Computed values

formula	symmetry	method	remark	maximum local magnetic moment [μB]	spontaneous magnetization [T]	energy gain of the FM state over the most stable alternative spin configuration [meV per magnetic atom]	experiment
O'3-sodium nickel oxide	No. 12	r2SCAN meta-GGA	the magnetic order is undecided	0.83	0.30	0.0	ordered moment = 1 μB (monoclinic Jahn-Teller distorted layered structure, powder, for Ni, neutron diffraction)